VO2 in P-1; r2SCAN+U; gap slope with pressure 1.8 meV/GPa; calculated gap slope with log volume -0.16 eV; calculated least direct gap slope with log volume 0.48 eV; log moment slope with log volume 0.16; hydrostatic bulk modulus 88.0 GPa [observed: VO2 (monoclinic M1, P21/c): bulk modulus = 194 GPa (single crystal, 300 K, single-crystal XRD equation of state)]
SrAg2F6 in P21/m; r2SCAN; gap slope with pressure -40.0 meV/GPa; calculated gap slope with log volume 1.73 eV; calculated least direct gap slope with log volume 0.76 eV; log moment slope with log volume 0.22; hydrostatic bulk modulus 43.3 GPa
CaGd4O7 in P-1; r2SCAN; gap slope with pressure 16.3 meV/GPa; calculated gap slope with log volume -2.11 eV; calculated least direct gap slope with log volume -1.88 eV; log moment slope with log volume 0.02; hydrostatic bulk modulus 130 GPa
AgZn2AlTe4 in I-42m; r2SCAN+rVV10; gap slope with pressure 81.1 meV/GPa; calculated gap slope with log volume -4.17 eV; calculated least direct gap slope with log volume -4.17 eV; hydrostatic bulk modulus 51.4 GPa
Li8Mn2Pa2O11 in P1; r2SCAN+U; gap slope with pressure -12.2 meV/GPa; calculated gap slope with log volume 0.86 eV; calculated least direct gap slope with log volume 0.58 eV; log moment slope with log volume 0.03; hydrostatic bulk modulus 70.7 GPa
MnTaO3F in P-1; r2SCAN+U; gap slope with pressure -47.5 meV/GPa; calculated gap slope with log volume 5.50 eV; calculated least direct gap slope with log volume 5.28 eV; log moment slope with log volume 0.08; hydrostatic bulk modulus 116 GPa
Cu2HfTe2Se in C2/m; r2SCAN; gap slope with pressure -58.3 meV/GPa; calculated gap slope with log volume 2.70 eV; calculated least direct gap slope with log volume 2.02 eV; hydrostatic bulk modulus 46.3 GPa
BiCrNbO6 in Cmm2; r2SCAN+U; gap slope with pressure 1.4 meV/GPa; calculated gap slope with log volume -0.26 eV; calculated least direct gap slope with log volume -1.75 eV; log moment slope with log volume 0.23; hydrostatic bulk modulus 184 GPa
Li5CrCl8 in Cmmm; r2SCAN+U; gap slope with pressure -8.3 meV/GPa; calculated gap slope with log volume 0.21 eV; calculated least direct gap slope with log volume 0.09 eV; log moment slope with log volume 0.05; hydrostatic bulk modulus 25.7 GPa
CaYAl3O7 in P21; r2SCAN; gap slope with pressure 26.7 meV/GPa; calculated gap slope with log volume -3.27 eV; calculated least direct gap slope with log volume -2.66 eV; hydrostatic bulk modulus 123 GPa
GaAsO3 in R3m; r2SCAN; gap slope with pressure 115 meV/GPa; calculated gap slope with log volume -10.9 eV; calculated least direct gap slope with log volume -13.2 eV; hydrostatic bulk modulus 95.0 GPa
indium gallium zinc oxide (ZnInGaO4) in Cmcm; r2SCAN; gap slope with pressure 31.8 meV/GPa; calculated gap slope with log volume -5.25 eV; calculated least direct gap slope with log volume -5.37 eV; hydrostatic bulk modulus 165 GPa